| formula | symmetry | system | method | calculated energy gap [eV] | experiment |
|---|---|---|---|---|---|
| Ni5AlSe2 | I4/mmm | - | vdW-DF-cx | 0.0 | - |
| Ruddlesden-Popper SrLa2Al2O7 | I4/mmm | - | HSE06 hybrid DFT | 4.4 | - |
| rhombohedral PbCs4Br6 | - | lattice parameters and atomic positions from r2SCAN+rVV10 | LC-ωPBE | 9.4 | optical gap = 3.6 eV (powder, 295 K, diffuse reflectance) |
| AlNaSe2 | C2/c | - | MN12-SX | 3.6 | - |
| Hf15CrN8 | Imm2 | - | r2SCAN meta-GGA | 0.0 | - |
| Cu4YCaSi4 | P4/mmm | - | r2SCAN meta-GGA | 0.0 | - |
| Cr4AlTe8 | F-43m | - | HSE06 hybrid DFT | 0.0 | - |
| HfTiZnGa | I-4m2 | (100) surface, 8.2 Å film | DFT-LDA | 0.0 | - |
| K2GeSi6O15 | Cc | - | DD-RSH-CAM with spin-orbit coupling | 9.4 | - |
| Sc4Te5Se | C2 | - | HSE06 hybrid DFT | 1.1 | - |
| Bi4CaO9 | P2/c | - | GW (G0W0@r2SCAN) | 2.4 | - |
| BaAg2Pd | Cmcm | +1.6% biaxial strain in the (100) plane | HSE06 hybrid DFT | 0.0 | - |
| Ru3Ti3GeSi2 | P-62m | - | DFT (PBEsol) | 0.0 | - |
| alpha-cristobalite GeO2 | P41212 | +0.75% uniaxial strain along [100] | HSE06 hybrid DFT | 5.5 | unstrained GeO2 (amorphous): optical gap = 5.6 eV (absorption edge, fused glass) |
| Hf4MoIr3 | I4/mmm | - | MVS | 0.0 | - |
| Cu2BaRbF8 | I-4 | - | HSE06 hybrid DFT | 0.8 | - |